Simulation summary

DFT (LDA) predicts that YRh2As2(100) surface [P4/nmm, No. 129] (8.3 Å slab) has a calculated VBM–CBM gap of 0.00 eV.
DFT-r2SCAN predicts that PdCuAuIn [F-43m, No. 216] has an interband imaginary permittivity ε″ at 0.5 eV of 19, an interband imaginary permittivity ε″ at 0.75 eV of 4.7, an interband imaginary permittivity ε″ at 1 eV of 2.0, an interband imaginary permittivity ε″ at 1.25 eV of 1.1, an interband imaginary permittivity ε″ at 1.5 eV of 0.77 and an interband imaginary permittivity ε″ at 2 eV of 4.1.
DFT-r2SCAN gives Ruddlesden-Popper Ba2SnO4 a shear modulus of 56 GPa and a Young's modulus of 143 GPa.
HSE06+D3(BJ) gives AgCN [P6mm, No. 183] (remark: doubtful: it includes the strain energy of another functional's geometry) a formation energy per atom of 0.56 eV atom⁻¹. In the lab, AgCN (trigonal, R3m) shows a formation enthalpy of 146 kJ/mol (298 K).
PBEsol + spin-orbit coupling predicts that CuAl2-type Ta2Ni has a maximum phonon energy of 43 meV.
r2SCAN+U gives AgCoRhF6 [P312, No. 149] a shear modulus of 16.7 GPa, a Young's modulus of 45.7 GPa, a transverse contraction ratio of 0.37, a volumetric mass density of 5.02 g/cm^3, a bulk modulus of 50.3 GPa and a universal anisotropy index A^U of 0.90.
DFT-r2SCAN predicts that Sc2Zn3Al [Fmmm] has a magnetization M of 0.10 μ_B/atom.
DFT-HSE06 predicts that Li on Zn's site next to interstitial H in InGaZnO4 [P2/m] (an ordered alloy) has a magnetic moment (q = +1) of 1 Bohr magnetons and a magnetic moment (q = 0) of 0 Bohr magnetons.
r2SCAN+U predicts that NaFeF3 [Cmcm, No. 63] has an average Bader charge of Na of 0.91 e, an average Bader charge of Fe of 1.58 e and an average Bader charge of F of -0.83 e.
PET-OMAD-S (machine-learned potential) predicts that Ga4AlP5 [I-4m2] has a lowest zone-centre optic mode frequency (negative when imaginary) of 72.30 1/cm, an average κL at 300 K of 42.48 W m-1 K-1, a κ_lat ⊥ c at 300 K of 48.52 W m-1 K-1 and an average lattice thermal conductivity of the isotopically pure crystal at 300 K of 43.87 W m-1 K-1.
r2SCAN+U, with independent particles predicts that LiNi2O4 [I41/amd, No. 141] has a film extinction coefficient at 365 nm of 1.48 and a 365 nm refractive index (RI) of the film of 2.62.
DFT-r2SCAN predicts that BaAgSF [P4/nmm, No. 129] has an energy above hull (E_hull) of 0.0 meV/atom, a cohesive energy (E_coh) of 4.46 eV atom⁻¹ and a volumetric mass density of 5.83 g/cm^3.
r2SCAN with HSE06 band edges predicts that N_O in NaPrO2 [I41/amd, No. 141] (remark: further charges may be stable; 4f levels left out) has a triple donor level (2+/3+) above Ev of 0.63 eV, a triple donor level (2+/3+) below Ec of 4.11 eV, a transition level (0/2+) above Ev of 1.07 eV, a transition level (0/2+) below Ec of 3.67 eV, an acceptor level (-/0) above Ev of 2.24 eV and an acceptor level (-/0) below Ec of 2.50 eV.
rVV10 gives ZrPtS3Te [P3m1, No. 156] an incompressibility of 41 GPa.
DFT-HSE06 predicts that CsAgS [P4/nmm, No. 129] has a calculated lowest direct band-gap energy E_dir of 1.864 eV.
r2SCAN+U predicts that Ag2CdO4(105) surface [I41/amd, No. 141] (remark: may be polar) has a surface energy γ of 0.72 J m-2.
DFT-r2SCAN predicts that CaHf2WO8 [Cmmm, No. 65] has a calculated direct band gap of 3.10 eV and a calculated Eg^SOC of 2.87 eV.
DFT-r2SCAN gives Fe5NiIr6 [Cmmm, No. 65] a formation energy per atom of -0.15 eV atom⁻¹.
r2SCAN+U predicts that CsNiAsO4 [R-3, No. 148] has an energy above hull (E_hull) of 0.0 meV/atom and a volumetric mass density of 4.75 g/cm^3.
DFT-r2SCAN gives RaSrPdO2F2 [I4mm, No. 107] a DOS at the Fermi level of 0.26 per eV per atom.
r2SCAN+rVV10 gives Tl2S3 [Cmc21, No. 36] a formation energy per atom of -0.25 eV atom⁻¹.
r2SCAN+rVV10 gives BiNiO3 [P21/c, No. 14] a V/N of 11.1 A^3/atom.
r2SCAN+rVV10 gives TmTe2 [P4/nmm] a V/N of 28.0 A^3/atom.
the study of a defect (r2SCAN, against HSE06's band edges) gives Cl_i in chalcopyrite ZnSiN2 a formation energy of the defect with the Fermi level at mid-gap, under growth conditions that favour it of 8.66 eV and an interstitial incorporation energy of chlorine from its elemental phase, with the Fermi level at the centre of the band gap of 6.66 eV.
r2SCAN+DMFT at 600 K with a fixed double counting predicts that Fe8Ir [I4/mmm, No. 139] (double counting: fixed, kelvin: 600) has a minimum of the magnetic-ion character at the VBM and at the CBM (DMFT, 0 if gapless or if the gap is set by a wide band) of 0.00 %.
r2SCAN+rVV10 with HSE06 band edges gives interstitial H in příbramite (CuSbSe2) [Pnma] a transition level (-/+) above Ev of 0.63 eV and a transition level (-/+) below Ec of 0.58 eV.
DFT-r2SCAN predicts that TiNb2Au [P4mm, No. 99] has a principal EFG component Vzz at the Ti site of 0.96 ×10²¹ V/m², an asymmetry parameter η of the Ti EFG tensor of 0.00, an unsigned quadrupole coupling constant (QCC) of Ti of 5.75 MHz and a highest pure quadrupole resonance frequency of titanium of 1.23 MHz.
DFT-HSE06 predicts that LiTl(IO3)4 [P-1] has a calculated direct band gap of 3.72 eV, a calculated Eg^SOC of 3.70 eV and a calculated direct gap Eg,dir with spin-orbit coupling included of 3.72 eV.
Stillinger-Weber (force field) gives HgZn3S3Te [P3m1, No. 156] a lowest zone-centre optic mode frequency (negative when imaginary) of 49.36 1/cm.
r2SCAN+U gives Cs2Cu3ZrF12 [P21/m] an energy above hull (E_hull) of 0.0 meV/atom and a volumetric mass density of 4.55 g/cm^3.
DFT (LDA) gives C6HF5O [Cc] a V/N of 10.1 A^3/atom. Experiment gives it a volume of 12.02 Å³/atom (292 K, diffraction).
HSE06 + spin-orbit coupling gives mobile electrons in Ca3P6O6N8 [P-3, No. 147] a Seebeck coefficient at 300 K and a carrier concentration of 1e+18 cm⁻³ of -461 μV K⁻¹, a Seebeck coefficient at 300 K and a carrier concentration of 1e+19 cm⁻³ of -266 μV K⁻¹, a Seebeck coefficient at 300 K and a carrier concentration of 1e+20 cm⁻³ of -103 μV K⁻¹ and a Seebeck coefficient at 300 K and a carrier concentration of 1e+21 cm⁻³ of -52 μV K⁻¹.